compound, symmetry, system, theory, remark, result, experimental value
Fe3IrO12Sr4, P4/m, -, r2SCAN+U, -, strontium electric field gradient (Vzz) 3.07 ×10²¹ V/m²; η of the EFG at Sr 0.33; Sr quadrupolar coupling constant CQ (absolute value) 22.6 MHz; highest Sr NQR frequency 3.74 MHz, -
AuRhSc2, P4/mmm, -, HSE06, -, lowest optical phonon frequency at Γ (imaginary shown as negative) 79.95 cm⁻¹, -
Cu2MnPt, P4/mmm, at 5 GPa, vdW-DF, -, D(E) averaged from about 0.2 eV below to about 0.2 eV above EF 0.341 states/eV per atom; average Fermi velocity 5.046 10⁵ m/s; spin polarization near the Fermi level -39.01 %; largest atomic spin magnetic moment 3.931 Bohr magnetons, -
Sm3AuO6, P-1, electrons, r2SCAN + SOC, -, "S (900 K, doping 1e+18 cm⁻³) -733 uV/K; S (900 K, doping 1e+19 cm⁻³) -535 uV/K; S (900 K, doping 1e+20 cm⁻³) -336 uV/K; S (900 K, doping 1e+21 cm⁻³) -140 uV/K", -
La3Mg2Al7, R-3m, -, r2SCAN, -, R(450 nm) 62 %; R(550 nm) 65 %; R(633 nm) 62 %; R(650 nm) 62 %, -
MoP, P-6m2, -, MACE-MPA-0 (machine-learned potential), -, lowest optical phonon frequency at Γ (imaginary shown as negative) 197.7 cm⁻¹, -
InSbZr, P4/nmm, -, r2SCAN+rVV10, -, product of resistivity and electron mean free path along the least favourable axis 28.1 ×10⁻¹⁶ Ω m², -
MoN2, P-6m2, electrons, HSE06 + SOC, -, "S (300 K, doping 1e+18 cm⁻³) -485 uV/K; S (300 K, doping 1e+19 cm⁻³) -291 uV/K; S (300 K, doping 1e+20 cm⁻³) -122 uV/K; S (300 K, doping 1e+21 cm⁻³) -44 uV/K", -
As2O5, P2_12_12_1, "Mn_As, site 4a at 0.12 0.03 0.28", r2SCAN with HSE06 band edges, -, unpaired electron count at charge +2 0.00; unpaired electron count at charge +1 1; unpaired electron count at charge 0 2; unpaired electron count at charge -1 3, -
S2Si, P6_3mc, -, vdW-DF-cx, -, density ρ 2.82 g/cm3; E_hull (compound itself excluded from the hull) 24 meV/atom, S2Si (Ibam): density 2020 kg/m³ (298 K)
Mn3Ti in contact with a-HfO2, -, -, r2SCAN with HSE06 band edges, a learned potential made the glass; doubtful, Schottky barrier Φp 4.087 eV, -
amorphous In77Ga17Sn6 oxide, -, -, r2SCAN+rVV10, a learned potential made the glass; this method failed its lab check; its conductivities tend to be low, 600 K thermal conductivity by the Allen-Feldman (AF) method 0.916 W/m·K, -
Fe2Ge2LaTi, P-3m1, -, BEEF-vdW, -, volume 17.5 Å3/atom, -
IrTa, P4/mmm, -, SCAN, -, volume 15.4 Å3/atom, IrTa (Pmma): volume 15.47 Å³/atom (diffraction)
Al4Au3GeSr2, P-4m2, -, r2SCAN, -, R(450 nm) 54 %; R(550 nm) 55 %; R(633 nm) 60 %; R(650 nm) 61 %, -
CaIPSr, R3m, -, HSE06, -, calculated Eg^dir 2.53 eV; calculated band gap with SOC 2.27 eV; calculated minimum direct band gap with spin-orbit coupling 2.53 eV, -
BaSn2S2, P-3m1, (10-10) surface, r2SCAN+rVV10, perhaps lowered by a distortion, surface formation energy 0.54 J m⁻², -
Ba3Ge6N4O9, P3, at 300 K, r2SCAN, -, frequency at 50% cumulative lattice thermal conductivity for 100 nm grains 46 cm⁻¹; frequency at 90% cumulative lattice thermal conductivity for 100 nm grains 187 cm⁻¹, -
K6O2S, P-31m, at 6 GPa, PBEsol, without LO-TO splitting, highest-frequency Γ mode without LO–TO splitting 354 cm⁻¹, -
InNb2Rh3, P4/mmm, -, r2SCAN, -, shear modulus 79.1 GPa; modulus of elasticity 211 GPa; Poisson ratio (ν) 0.33; density ρ 10.6 g/cm3; bulk modulus 209 GPa; universal anisotropy index A^U 0.31, -
CoFeNi2, P4/mmm, -, r2SCAN, -, calculated bandgap energy 0.00 eV, -
Cu2SiSrTe4, I222, -, PBEsol, -, R(589 nm) 39.90 %; refractive index at 589 nm 4.011; optical extinction coefficient at a wavelength of 589 nm 1.259; refractive index at 193 nm 1.269; optical extinction coefficient at a wavelength of 193 nm 2.167, -
Co2Ge7Y3, Cmmm, "(131)-oriented surface, no spin", r2SCAN, -, electron work function 3.94 eV, -
MoNi2Rh6, C2/m, -, r2SCAN, -, magnetic moment 0.16 μB/atom, -